Formula, Symmetry, Method, Speed of sound for longitudinal waves [km/s], Transverse sound velocity [km/s], T_Debye [K], experimental value
Cr3Ir, Pm-3n, optB86b-vdW, 5.65, 3.03, 433, "Debye temperature = 449 K (calorimetric, specific heat)"